Simulation summary

Formula & Symmetry & Case & Method & Cell volume per atom [Å3/atom] & experiment \\
\hline
CuZrP$_{2}$ & No. 129 & under 3 GPa pressure & DFT (PBEsol) & 14.4 & - \\
GaAl3Te4 & P3m1 & - & r2SCAN+rVV10 & 31.1 & - \\
UReB$_{3}$ & No. 194 & - & SevenNet-l3i5 (machine-learned potential) & 11.4 & volume = 11.40 Å³/atom (diffraction) \\
Ca$_{4}$Pt$_{4}$ZnCd & No. 59 & m/n superlattice, m = 2, n = 2 & HSE06 hybrid DFT & 21.9 & - \\
C$_{8}$H$_{10}$N$_{4}$Se$_{2}$ & No. 15 & - & r2SCAN+rVV10 & 10.5 & volume = 11.21 Å³/atom (293 K, diffraction) \\
TiSi$_{3}$C$_{4}$ & No. 38 & (001) plane strained biaxially by +2% & mBEEF & 11.2 & - \\
KHgI$_{3}$·H$_{2}$O & No. 33 & - & r2SCAN+rVV10 & 28.2 & - \\
K2NaH2F & Cmcm & - & r2SCAN meta-GGA & 18.4 & - \\
wolframite-type MgWO$_{4}$ & - & - & AM05 & 11.0 & volume = 10.98 Å³/atom (diffraction) \\
CdS & No. 160 & - & HSE06 hybrid DFT & 25.5 & CdS (F-43m): volume = 24.81 Å³/atom (diffraction) \\
Fe3Al & P63/mmc & - & r2SCAN meta-GGA & 12.2 & - \\
Ba$_{3}$Fe$_{2}$PdO$_{9}$ & No. 164 & - & r2SCAN+U & 12.7 & - \\